First-principles data

Crystal	Symmetry	Case	Method	Result	expt.
WZ AlAs	-	at 3 GPa	PET-OMat-S+D3(BJ) (machine-learned potential)	volume 21.9 Å³/atom	AlAs (F-43m) at ambient pressure: volume = 22.67 Å³/atom (diffraction)
BaSrZn2O2Te2	P3m1	at 300 K	DFT-r2SCAN	lattice thermal conductivity 4.0 W/(m K); isotopically pure lattice thermal conductivity 4.0 W/(m K); lattice thermal conductivity in 100 nm grains 2.7 W/(m K); lattice thermal diffusivity 2.6 mm²/s; isochoric heat capacity 1.55 MJ/(m³ K); heat capacity weighted anharmonic linewidth percent of frequency 1.9	-